Calculated properties

At the r2SCAN level, NiSb2 (space group Pnnm) shows an intensity reflection coefficient at 450 nm of 63 %, an intensity reflection coefficient at 550 nm of 64 %, an intensity reflection coefficient at 633 nm of 62 % and an intensity reflection coefficient at 650 nm of 62 %.
At the BEEF-vdW level, PdNi2AgSn2 (space group Cmmm) shows a lowest ω_opt(Γ) (< 0 if imaginary) of 24.33 cm⁻¹.
At the HSE06 level, the point defect P_S in zinc blende ZnS shows a FWHM at 300 K of the luminescence from electron capture by a centre of charge 0 of 0.39 eV.
At the r2SCAN level, the (110) face of Ca1 Nb1 O4 (space group P-1) (top layer O, then O and CaNb) shows an occupied surface-state level above the bulk VBM of 0.26 eV and an isotropic part of the surface stress tensor (positive for tension) of 1.0 N/m.
At the r²SCAN+rVV10 level, ordered Sb2Se1.5S1.5 (space group P2_1/m) shows a calculated energy gap of 1.17 eV. Experimentally, Sb2Se1.5S1.5 (alloy, Pnma) has a band gap of 1.33 eV (nanostructure, optical absorption).
According to r2SCAN, ScMgNi (space group Cmcm) has a lightness in the CIE L*a*b* color space of 82, an a* of 2, a CIE b* of 5 and a chroma C* of 5.
At the r2SCAN level, a randomly substituted solid solution of Pd0.254Ag0.746 (space group Fm-3m) shows a V/N of 16.6 Å^3/atom.
According to HSE06, the point defect H_i in glassy Si36.36N18.18O45.45 (mean over sites) (remark: this method missed its lab check in oxides; a learned potential made the glass; HSE06 spreads holes too much in silica; only 1 of 6 sites gave a value) has a vertical (Franck–Condon) 0 → +1 transition level above the VBM of 0.07 eV, an E_CBM − ε_vert(0→+1) of 5.02 eV, a vertical (Franck–Condon) 0 → -1 transition level above the VBM of 4.61 eV and an E_CBM − ε_vert(0→-1) of 0.47 eV.
According to r²SCAN with HSE06 band edges, the point defect As_P in Ca1 In2 P2 (space group P6_3/mmc) (in the growth that favours it most) has an energy of formation for net charge 0 with the electron chemical potential at the VBM of 0.02 eV.
At the r2SCAN level, Al3 Hf3 Zn2 (space group Cmcm) shows a mean Hf Bader volume of 16.7 Å^3, a mean Zn Bader volume of 22.1 Å^3 and a mean Al Bader volume of 15.2 Å^3.
At the r²SCAN+rVV10 level, Pnma PdSi(101) on Fm-3m Cu(111), fit 2 shows a work of separation per unit area of 2.84 J/m^2, a minimum atom–atom distance between film and substrate of 2.39 Å and a contact potential of -0.106 eV.
According to HSE06, Mg2 Mo1 O8 Sc2 W1 (space group C2/m) (-1.5% uniaxial strain along [010]) (remark: not the ground state) has a cell parameter a of 10.64 Å, a cell parameter along the b axis of 6.218 Å, a c-axis lattice parameter of 5.866 Å, a crystal density of 5.586 g/cm^3, a mean distance to the closest neighbouring atom of 2.010 Å and a min. O–1NN distance of 1.964 Å.